DFT results

[HSE] tetragonal Cd1 Cl6 K2 Pb1 (P4mm): computed minimum vertical gap between the valence and conduction bands = 4.09 eV, computed band gap with SOC = 3.00 eV, computed direct gap E_g,dir with spin-orbit coupling included = 3.36 eV
[HSEsol] tetragonal Ag3 O4 Sb1 (P4_122): computed minimum vertical gap between the valence and conduction bands = 1.47 eV, density = 7.80 g/cc, energy relative to competing phases = 13 meV/atom
[HSE] monazite-type lead selenate: computed minimum vertical gap between the valence and conduction bands = 5.09 eV, computed band gap with SOC = 4.74 eV, computed direct gap E_g,dir with spin-orbit coupling included = 4.81 eV [measured: band gap = 4.3 eV (powder, diffuse reflectance)]
[r²SCAN+rVV10] monoclinic C10 Cl6 S2 (Pc): computed minimum vertical gap between the valence and conduction bands = 2.13 eV
[HSE] Ca2ScGaSe5 (Cmc21): computed minimum vertical gap between the valence and conduction bands = 2.35 eV, computed band gap with SOC = 2.15 eV
[HSE] monoclinic K2 Na1 Se4 U1 (P2/m): computed minimum vertical gap between the valence and conduction bands = 1.90 eV
[HSE] monoclinic Ba3 Cu1 O9 Os2 (C2/m): computed minimum vertical gap between the valence and conduction bands = 1.69 eV
[HSE] cubic Cd1 F6 K2 Ni1 (Fm-3m): computed minimum vertical gap between the valence and conduction bands = 5.31 eV
[r²SCAN] Eu2O3 (C2/m): computed minimum vertical gap between the valence and conduction bands = 0.12 eV [measured: Eu2O3 (B-form, C2/m): optical gap = 4.9 eV (film, 298 K, UV absorption edge)]
[r²SCAN+rVV10] monoclinic Bi3 Te6 Y1 (P2_1/m): computed minimum vertical gap between the valence and conduction bands = 0.86 eV, computed band gap with SOC = 0.00 eV
[r²SCAN+rVV10] LaNiI (P-3m1): computed minimum vertical gap between the valence and conduction bands = 0.27 eV, computed band gap with SOC = 0.17 eV
[r²SCANh] orthorhombic EuF3 (europium(III) fluoride) (Pnma): computed minimum vertical gap between the valence and conduction bands = 3.21 eV
[HSE] rhombohedral B6 Cd1 O18 Sr6 Zr1 (R-3): computed minimum vertical gap between the valence and conduction bands = 5.86 eV, density = 4.39 g/cc, energy relative to competing phases = 4 meV/atom
[HSE] triclinic C10H7BF2N2O2 (P-1): computed minimum vertical gap between the valence and conduction bands = 3.22 eV, computed band gap with SOC = 3.16 eV
[HSE] Ag3Bi3TiS8 (R-3m): computed minimum vertical gap between the valence and conduction bands = 1.28 eV, computed band gap with SOC = 0.87 eV, computed direct gap E_g,dir with spin-orbit coupling included = 1.05 eV
[HSE] rhombohedral As1 Ca1 Ga1 Li1 S1 (R-3m): computed minimum vertical gap between the valence and conduction bands = 1.58 eV, computed band gap with SOC = 1.56 eV